{"compound": "C10H24CuN4O14", "space_group": "P-1, No. 2", "method": "r2SCAN+rVV10", "convex hull distance ΔE_hull [meV per atom]": 117, "E_coh [eV per atom]": 4.44, "volumetric mass density [g/cm^3]": 1.83}
{"compound": "chromium(III) tantalate", "space_group": "Cmmm, No. 65", "method": "r2SCAN+U", "compression modulus [GPa]": 237, "experimental value": "CrTaO4 (alloy, P42/mnm): bulk modulus = 181 GPa"}
{"compound": "Mn3Fe8Si5", "space_group": "Pm-3m, No. 221", "method": "hybrid DFT (HSE06)", "DOS within ~0.4 eV of E_F [states/eV per atom]": 0.222, "spin polarisation near the Fermi level [%]": 66.57, "maximum local spin moment [Bohr magnetons]": 3.463}
{"compound": "Pb2ZrTiO6", "space_group": "R3m", "system": "W on Pb's site, site 3a at 0 0 0.5", "method": "hybrid DFT (HSE06)", "emission FWHM at 300 K for hole capture in charge state +3 [eV]": 0.68}
{"compound": "Li3HoSb2", "space_group": "P-3m1", "system": "(01-11) surface, ending in half a plane of Li over Li and Sb", "method": "DFT (r2SCAN)", "Li surface-atom displacement along the outward normal, referenced to the slab center [Å]": -0.46}
{"compound": "NaLa2CuS4", "space_group": "Cmcm, No. 63", "method": "r2SCAN+rVV10", "electron effective mass m_n* (density of states) [mₑ]": 1.1, "effective density of states in the conduction band at 300 K [cm^-3]": 3.1e+19, "E_CB2 − E_CB1 [eV]": 0.00, "effective mass of holes [mₑ]": 1.4, "m_dh* [mₑ]": 3.2, "hole effective density of states (Nv) at 300 K [cm^-3]": 1.4e+20}
{"compound": "thorium(IV) oxide", "space_group": "Fm-3m, No. 225", "system": "(331) face, terminated by O over Th", "method": "DFT (r2SCAN)", "filled surface-state level above E_v [eV]": 0.16, "depth of empty surface states below the conduction band minimum [eV]": 0.51, "mean in-plane tensile surface stress [N/m]": 1.8}
{"compound": "IrCu5Ga2", "space_group": "Pbam, No. 55", "method": "DFT (r2SCAN)", "computed E_g [eV]": 0.00}
{"compound": "Ba13Mg2", "space_group": "P-1", "method": "DFT (r2SCAN)", "elastic tensor component C11 [GPa]": 16.6, "elastic tensor component C12 [GPa]": 5.0, "elastic tensor component C13 [GPa]": 4.4, "elastic tensor component C22 [GPa]": 16.4, "elastic tensor component C23 [GPa]": 5.4, "elastic tensor component C33 [GPa]": 16.9}
{"compound": "bismuth(III) iodide", "space_group": "P-31m, No. 162", "system": "T = 300 K", "method": "r2SCAN+rVV10", "frequency at which the normalised accumulated lattice thermal conductivity for 100 nm crystallites reaches 50% [cm^-1]": 23, "frequency at which the normalised accumulated lattice thermal conductivity for 100 nm crystallites reaches 90% [cm^-1]": 85}
{"compound": "HgCd2SeS2", "space_group": "Cmc21, No. 36", "method": "HSE06 + SOC", "S_undoped(900 K) with DOS scattering [uV/K]": -738}
{"compound": "NiAlP", "space_group": "F-43m, No. 216", "method": "PET-OMat-S (machine-learned potential)", "lowest q = 0 optical phonon frequency ν_opt (minus sign if imaginary) [cm^-1]": 247.7}
{"compound": "Sr2Ag3In2", "space_group": "Cmcm, No. 63", "method": "DFT (r2SCAN)", "unscreened intraband plasma energy [eV]": 3.61, "minimum unscreened plasma energy over polarizations [eV]": 2.86, "lowest plasmon excitation energy [eV]": 9.02, "−ε′/ε″ (633 nm)": 0.23, "fraction of incident sunlight absorbed by an opaque specimen [%]": 37, "luminous transmittance T_lum for a 10 nm thin film [%]": 29}
{"compound": "SrZrN2", "space_group": "I-42d", "system": "at 6 GPa", "method": "MACE-MPA-0 (machine-learned potential)", "volume [Å3/atom]": 16.4}
{"compound": "SrMg2Pd", "space_group": "Cmcm, No. 63", "method": "DFT (r2SCAN)", "per-axis rms displacement of Sr atoms from equilibrium at 0 K [Å]": 0.048, "per-axis rms displacement of Mg atoms from equilibrium at 0 K [Å]": 0.064, "per-axis rms displacement of Pd atoms from equilibrium at 0 K [Å]": 0.045}
{"compound": "IrAuZn2", "space_group": "P4/mmm, No. 123", "method": "DFT (r2SCAN)", "maximum ρλ over the transport axes [×10⁻¹⁶ Ω m²]": 22.2}
{"compound": "BaMg9In3", "space_group": "C2/m, No. 12", "method": "DFT (r2SCAN)", "average QTAIM charge of Ba [e]": 1.03, "average QTAIM charge of Mg [e]": 0.91, "average QTAIM charge of In [e]": -2.82}
{"compound": "KAc2AlO5", "space_group": "I4/mcm", "method": "DFT (r2SCAN)", "electron effective mass [mₑ]": 0.49}
{"compound": "AgIn(BF4)2", "space_group": "P-3, No. 147", "method": "r2SCAN shifted to the HSE06 gap", "direct absorption edge (α = 1 μm⁻¹) [eV]": 6.38, "computed absorption onset energy minus bandgap [eV]": 1.38, "direct absorption edge (α = 10 μm⁻¹) [eV]": 6.55, "α at 589 nm (direct transitions only) [per μm]": 0.00, "photovoltaic efficiency limit of a 0.5 μm film from direct optical transitions [%]": 0.0}
{"compound": "diarsenic triselenide", "space_group": "P-1, No. 2", "method": "HSE06 + SOC", "S_undoped(900 K) with DOS scattering [uV/K]": -60}
{"compound": "C5H12N2S", "space_group": "P21/c, No. 14", "system": "pressure: 1 GPa", "method": "rVV10", "remark": "without LO-TO splitting", "top zone-centre optical mode [cm^-1]": 3235}
{"compound": "KNaSrHgSbAs", "space_group": "Pmc21, No. 26", "method": "r2SCAN+rVV10", "compression modulus [GPa]": 31}
{"compound": "LaPtGeO", "space_group": "P4/nmm, No. 129", "method": "DFT (r2SCAN)", "R(450 nm) [%]": 37, "R(550 nm) [%]": 35, "R(633 nm) [%]": 29, "R(650 nm) [%]": 29}
{"compound": "AmCm(PO4)2", "space_group": "I-4m2, No. 119", "method": "r2SCAN shifted to the HSE06 gap", "direct absorption edge (α = 1 μm⁻¹) [eV]": 3.49, "computed absorption onset energy minus bandgap [eV]": 0.05, "direct absorption edge (α = 10 μm⁻¹) [eV]": 6.22, "α at 589 nm (direct transitions only) [per μm]": 0.00, "photovoltaic efficiency limit of a 0.5 μm film from direct optical transitions [%]": 0.8}
{"compound": "HgCd3Se4", "space_group": "Pmn21, No. 31", "system": "Se vacancy defect, crystallographic site 2a located at 0, 0.83, 0.13", "method": "r2SCAN+rVV10 with HSE06 band edges", "remark": "further charges may be stable", "(2+/0) level relative to the valence band maximum [eV]": 0.57, "(2+/0) level's depth below the conduction band minimum [eV]": 0.57}
{"compound": "CeAcSbO2", "space_group": "I4mm, No. 107", "method": "hybrid DFT (HSE06)", "computed E_g [eV]": 0.00}
{"compound": "MgZn4Se5", "space_group": "P3m1", "method": "DFT (r2SCAN)", "volume [Å3/atom]": 23.4}
{"compound": "BaLaBi2Se6", "space_group": "P21/c, No. 14", "method": "hybrid DFT (HSE06)", "computed E_g [eV]": 0.86}
{"compound": "MgGaMoO4", "space_group": "Imma, No. 74", "system": "(001) face, terminated by Ga over Mo2O4, from the bulk band edges", "method": "hybrid DFT (HSE06)", "surface electron affinity (EA) [eV]": 2.43}
{"compound": "C7H15B10CoS2", "space_group": "P-1, No. 2", "method": "r2SCAN+rVV10", "average QTAIM charge of Co [e]": 0.82, "average QTAIM charge of B [e]": 0.82, "average QTAIM charge of C [e]": -0.47, "average QTAIM charge of H [e]": -0.36, "average QTAIM charge of S [e]": -0.18}
{"compound": "Ga4SnO8", "space_group": "C2/m, No. 12", "system": "conduction electrons", "method": "HSE06 + SOC", "Seebeck coefficient at 900 K and a carrier concentration of 1e+18 cm⁻³ [uV/K]": -476, "Seebeck coefficient at 900 K and a carrier concentration of 1e+19 cm⁻³ [uV/K]": -282, "Seebeck coefficient at 900 K and a carrier concentration of 1e+20 cm⁻³ [uV/K]": -113}
{"compound": "TiSTe", "space_group": "P2/m", "system": "sheet, 2 layers", "method": "HSE06+D3(BJ)", "computed E_g [eV]": 0.00}